DFT results

In the lab, SrSiO3 (C2/c) shows a heat capacity of 88.5 J/(mol K) (298.15 K, evaluated compilation).
Task: estimate the r2SCAN result for δ′-SrSiO3 (P21/c).
Answer: constant-volume heat capacity at 50 K 16.0 J/(mol K), constant-volume heat capacity at 100 K 40.0 J/(mol K), constant-volume heat capacity at 200 K 70.0 J/(mol K), constant-volume heat capacity at 298 K 87.0 J/(mol K), constant-volume heat capacity at 600 K 110.5 J/(mol K) and constant-volume heat capacity at 1000 K 119.0 J/(mol K)

Task: estimate the r2SCAN+rVV10 result for trigonal Bi$_4$SnTe$_7$ (P-3m1).
Answer: constant-volume heat capacity at 50 K 191 J/(mol K), constant-volume heat capacity at 100 K 264 J/(mol K), constant-volume heat capacity at 200 K 289 J/(mol K), constant-volume heat capacity at 298 K 295 J/(mol K), constant-volume heat capacity at 600 K 299 J/(mol K) and constant-volume heat capacity at 1000 K 299 J/(mol K)

Task: estimate the r2SCAN result for A15 vanadium-gallium (V3Ga).
Answer: constant-volume heat capacity at 50 K 15.2 J/(mol K), constant-volume heat capacity at 100 K 52.8 J/(mol K), constant-volume heat capacity at 200 K 83.6 J/(mol K), constant-volume heat capacity at 298 K 92.0 J/(mol K), constant-volume heat capacity at 600 K 97.6 J/(mol K) and constant-volume heat capacity at 1000 K 99.2 J/(mol K)

Task: estimate the r2SCAN result for glauberite sodium calcium sulfate (Na2Ca(SO4)2).
Answer: constant-volume heat capacity at 50 K 51 J/(mol K), constant-volume heat capacity at 100 K 116 J/(mol K), constant-volume heat capacity at 200 K 182 J/(mol K), constant-volume heat capacity at 298 K 222 J/(mol K), constant-volume heat capacity at 600 K 282 J/(mol K) and constant-volume heat capacity at 1000 K 307 J/(mol K)

Q: What does r2SCAN+U give for monoclinic MgNiP$_2$O$_7$ (C2)?
A: The constant-volume heat capacity at 50 K is 23 J/(mol K), the constant-volume heat capacity at 100 K is 67 J/(mol K), the constant-volume heat capacity at 200 K is 136 J/(mol K), the constant-volume heat capacity at 298 K is 177 J/(mol K), the constant-volume heat capacity at 600 K is 235 J/(mol K) and the constant-volume heat capacity at 1000 K is 258 J/(mol K).

Q: What does r2SCAN+rVV10 give for CaBi2S4 (Pnma)?
A: The constant-volume heat capacity at 50 K is 56.7 J/(mol K), the constant-volume heat capacity at 100 K is 113.4 J/(mol K), the constant-volume heat capacity at 200 K is 154.0 J/(mol K), the constant-volume heat capacity at 298 K is 164.5 J/(mol K), the constant-volume heat capacity at 600 K is 172.2 J/(mol K) and the constant-volume heat capacity at 1000 K is 173.6 J/(mol K).

Task: estimate the r2SCAN result for Sr2RhF7 (P21/c).
Answer: constant-volume heat capacity at 50 K 49 J/(mol K), constant-volume heat capacity at 100 K 113 J/(mol K), constant-volume heat capacity at 200 K 184 J/(mol K), constant-volume heat capacity at 298 K 214 J/(mol K), constant-volume heat capacity at 600 K 239 J/(mol K) and constant-volume heat capacity at 1000 K 246 J/(mol K)

In the lab, CuSeO3 (orthorhombic, Pbca) shows a heat capacity of 97.8 J/(mol K) (298 K).
Q: What does r2SCAN give for perovskite copper selenite (CuSeO3) (Pnma)?
A: The constant-volume heat capacity at 50 K is 17.0 J/(mol K), the constant-volume heat capacity at 100 K is 43.5 J/(mol K), the constant-volume heat capacity at 200 K is 77.5 J/(mol K), the constant-volume heat capacity at 298 K is 96.0 J/(mol K), the constant-volume heat capacity at 600 K is 115.5 J/(mol K) and the constant-volume heat capacity at 1000 K is 121.0 J/(mol K).

Q: What does r2SCAN give for huntite-type YGa3(BO3)4 (R32)?
A: The constant-volume heat capacity at 50 K is 32 J/(mol K), the constant-volume heat capacity at 100 K is 108 J/(mol K), the constant-volume heat capacity at 200 K is 234 J/(mol K), the constant-volume heat capacity at 298 K is 310 J/(mol K), the constant-volume heat capacity at 600 K is 420 J/(mol K) and the constant-volume heat capacity at 1000 K is 466 J/(mol K).

Task: estimate the r2SCAN result for cubic Sc$_3$SnC (Pm-3m).
Answer: constant-volume heat capacity at 50 K 21.0 J/(mol K), constant-volume heat capacity at 100 K 57.5 J/(mol K), constant-volume heat capacity at 200 K 93.5 J/(mol K), constant-volume heat capacity at 298 K 107.5 J/(mol K), constant-volume heat capacity at 600 K 120.0 J/(mol K) and constant-volume heat capacity at 1000 K 123.0 J/(mol K)

Task: estimate the r2SCAN result for YZnSbO (P4/nmm).
Answer: constant-volume heat capacity at 50 K 31.6 J/(mol K), constant-volume heat capacity at 100 K 59.2 J/(mol K), constant-volume heat capacity at 200 K 82.4 J/(mol K), constant-volume heat capacity at 298 K 90.8 J/(mol K), constant-volume heat capacity at 600 K 97.2 J/(mol K) and constant-volume heat capacity at 1000 K 98.8 J/(mol K)

Q: What does r2SCAN+rVV10 give for orthorhombic Ba$_2$OSe (Pnma)?
A: The constant-volume heat capacity at 50 K is 44.4 J/(mol K), the constant-volume heat capacity at 100 K is 71.6 J/(mol K), the constant-volume heat capacity at 200 K is 89.6 J/(mol K), the constant-volume heat capacity at 298 K is 94.8 J/(mol K), the constant-volume heat capacity at 600 K is 98.4 J/(mol K) and the constant-volume heat capacity at 1000 K is 99.2 J/(mol K).